Computed values

| Formula | Symmetry | Case | Functional | Remark | Result | lab value |
|---|---|---|---|---|---|---|
| rhombohedral Sr2CaPd7B2 | R-3m | - | r²SCAN | - | Sr-4d N(EF) per eV per Sr atom 0.22; Ca-3d N(EF) per eV per Ca atom 0.077; Pd-4d N(EF) per eV per Pd atom 0.084; B-2p N(EF) per eV per B atom 0.25 | - |
| trigonal MnNiTe2O8 | P-3m1 | - | HSE12s | doubtful: the cell is unstable against strain in DFT | single-crystal elastic constant C11 143.6 GPa; single-crystal elastic constant C12 200.9 GPa; single-crystal elastic constant C13 59.75 GPa; single-crystal elastic constant C33 225.8 GPa; single-crystal elastic constant C44 23.70 GPa | - |
| orthorhombic BaAl2O4 | Ama2 | - | r²SCAN | - | volume 14.8 Å3/atom | BaAl2O4 (P6322): volume = 14.82 Å³/atom (diffraction) |
| beta-Y5Mg24 | - | - | GGA-PBEsol | - | volume 24.1 Å3/atom | - |
| orthorhombic Mg6Au5In | Immm | - | r²SCAN | - | real part ε1 of the complex permittivity for 633 nm light -32; imaginary part of the relative permittivity at 633 nm 13 | - |
| tetragonal LiCuIn2Te4 | I-4 | - | r²SCAN's bands fitted to HSE06's (with spin-orbit coupling) | - | Eg used (HSE06+SOC) 1.54 eV | - |
| tetragonal WNi6Cu | P4/mmm | - | r²SCAN | - | d ln μ/d ln V of the magnetic moment μ 2.33; bulk modulus B 235 GPa | - |
| monoclinic Ba6Se3SCl2 | C2/m | - | r²SCAN+rVV10 | - | Ba-5d N(EF) per eV per Ba atom 0.59; Se-4p N(EF) per eV per Se atom 0.032; S-3p N(EF) per eV per S atom 0.034; Cl-3p N(EF) per eV per Cl atom 0.024 | - |
| tetragonal TaNb2Zn | P4/mmm | - | r²SCAN | metallic, and in good metals electrons carry most of the heat | Pugh ratio (K/G) 3.32; longitudinal wave speed cL 4.74 km/s; speed of sound (transverse waves) 2.20 km/s; mean acoustic wave velocity 2.47 km/s; ΘD 286 K; minimum lattice thermal conductivity 0.77 W/m-K | - |
| monoclinic C7H7CuINO2 | P2_1/c | - | r²SCAN+rVV10 | - | effective electron mass at 7° to the a* axis 1.8 m_0; electron effective mass in a direction tilted 7 degrees from the c axis 9.7 m_0; electron effective mass along the b axis 10 m_0 | - |
| orthorhombic CsRbCd2SbBi | Pma2 | m/n superlattice, m = 2, n = 2 | PET-OMat-S (machine-learned potential) | - | Hill shear modulus 9.15 GPa; Hill-averaged Young's modulus 23.16 GPa; Poisson's ratio (Hill) 0.266; isotropic aggregate VP 2.260 km/s; vt (polycrystal) 1.277 km/s; ΘD (elastic) 125.6 K | - |
| tetragonal Zr2Pd2AlBi | I-42d | - | r²SCAN + SOC | The undoped crystal's own electrons and holes change the coefficient by 10 μV/K or more up to 10¹⁹ per cm³ at 600 K and up to 10²⁰ at 900 K, and the second set's often at heavier doping and lower temperature too. Those values, of which some even have their sign reversed, hang on the gap, and on giving electrons and holes the same relaxation time. HSE06 gives these bands a gap of 0.68 eV | relaxation-time-normalized electrical conductivity of the undoped crystal at 300 K 4.4e-05 ×10¹⁸ per Ω m s; relaxation-time-normalized electrical conductivity of the undoped crystal at 600 K 0.040 ×10¹⁸ per Ω m s; relaxation-time-normalized electrical conductivity of the undoped crystal at 900 K 0.49 ×10¹⁸ per Ω m s | - |
| orthorhombic Ir3WO8 | Immm | - | r²SCAN+rVV10 | - | E_f -1.29 eV per atom | - |
| triclinic HgMoCl5 | P-1 | - | r²SCAN+U+rVV10 | - | average atomic basin volume of mercury from Bader analysis 23.9 Å3; average atomic basin volume of molybdenum from Bader analysis 14.1 Å3; average atomic basin volume of chlorine from Bader analysis 30.8 Å3 | - |
| wittichenite-type Cu3SbS3 | - | - | r²SCAN | signs depend on the cell's orientation | EO coefficient r41 1.09 pm/V; EO coefficient r63 0.97 pm/V; EO coefficient r52 0.60 pm/V | - |
| 2L-ZrSe3 | - | - | r²SCAN+rVV10 | - | perpendicular interlayer spring constant per unit area (k⊥) 57.4 GPa/nm; interlayer shear force constant per unit area 15.3 GPa/nm; interlayer distance between facing atomic planes 3.162 Å | - |
| rhombohedral MgSnBr6 | R-3 | -1.5% (0001) biaxial strain | r²SCAN | - | static k value 11.0 | - |
| L12 TiPd3 | - | +1% (001) biaxial strain | revTPSS | - | volume 14.6 Å3/atom | unstrained TiPd3 (Pm-3m): volume = 13.94 Å³/atom (diffraction) |
| orthorhombic La4Ni3O10 | Cmce | - | HSE | - | theoretical energy gap for one spin direction 3.66 eV | - |
| rhombohedral Ba2Pd6BSb | R-3m | - | r²SCAN | - | total DOS at the Fermi energy calculated with SOC 0.45 per eV per atom | - |
| orthorhombic Sc2MnTeO8 | Cmmm | ferromagnetic (001) planes stacked antiferromagnetically | r²SCAN | - | onset of the high-absorption region (α ≥ 10/μm) 2.850 eV; spectral reflectance at 589 nm 19.41 %; refractive index at a wavelength of 589 nm 2.571; imaginary refractive index (589 nm) 0.089; refractive index at a wavelength of 193 nm 2.149; imaginary refractive index (193 nm) 1.172 | - |
| monoclinic GeSiS3 | P2_1/c | S_Ge defect | DD-RSH-CAM | - | transition level ε(+2/0) measured from the VBM 0.53 eV; transition level ε(+2/0) measured down from the CBM 2.75 eV; transition level ε(0/−4) measured from the VBM 2.00 eV; transition level ε(0/−4) measured down from the CBM 1.27 eV | - |
| ThNCl | P4/nmm | holes | HSE06 + SOC | - | Seebeck coefficient at 300 K and a carrier concentration of 1e+18 cm⁻³ 699 uV/K; Seebeck coefficient at 300 K and a carrier concentration of 1e+19 cm⁻³ 501 uV/K; Seebeck coefficient at 300 K and a carrier concentration of 1e+20 cm⁻³ 303 uV/K; Seebeck coefficient at 300 K and a carrier concentration of 1e+21 cm⁻³ 113 uV/K | - |
| monoclinic Pd5Pt5In2 | C2/m | - | r²SCAN | - | E_f -0.32 eV per atom | - |
| monoclinic KThReN4 | P2_1/m | - | r²SCAN | - | electron effective mass along the b axis 1.1 m_0; electron mass 23° off the [10−1] direction 1.3 m_0; electron mass 10° off the [101] direction 4.4 m_0 | - |
| orthorhombic Pt5NiCu6(001) | Immm | film thickness 11.4 Å | PBEsol+DMFT | - | maximum dynamically screened moment of a d shell in the paramagnetic state 0.651 Bohr magnetons; maximum equal-time d-shell moment 1.031 Bohr magnetons | - |
| BaPt4P6 | C2/c | - | HSE | - | theoretical minimum direct band gap 1.14 eV; theoretical Eg^SOC 1.04 eV; theoretical SOC-corrected minimum direct gap 1.18 eV | - |
| GdCu(SeO3)2Cl | P-1 | - | r²SCAN+U | - | theoretical minimum direct band gap 2.14 eV | - |
| monoclinic Cu2ZrTeSe2 | C2/m | - | r²SCAN | - | Vzz at the Zr nucleus -4.41 ×10²¹ V/m²; (Vxx − Vyy)/Vzz at the Zr site 0.64; absolute value of the nuclear quadrupole coupling constant of zirconium 18.8 MHz; position of the highest-frequency peak in the zirconium NQR spectrum 5.27 MHz; Vzz at the Te nucleus -12.3 ×10²¹ V/m²; (Vxx − Vyy)/Vzz at the Te site 0.32 | - |
| orthorhombic Ti3B4 (001)/cubic ZrRu (110) interface | - | - | r²SCAN+rVV10 | - | W_sep 3.68 J/m²; minimum interfacial distance 2.48 Å; work function of Ti3B4 minus that of ZrRu -0.51 eV | - |
| Sn2Zn5S7 | R3m | - | r²SCAN | - | E_f -0.75 eV per atom | - |
| rhombohedral TaS2H | R3m | - | PET-OMAD-S+D3(BJ) (machine-learned potential) | without LO-TO splitting | highest phonon wavenumber at q = 0 (without LO–TO splitting) 1533 1/cm | - |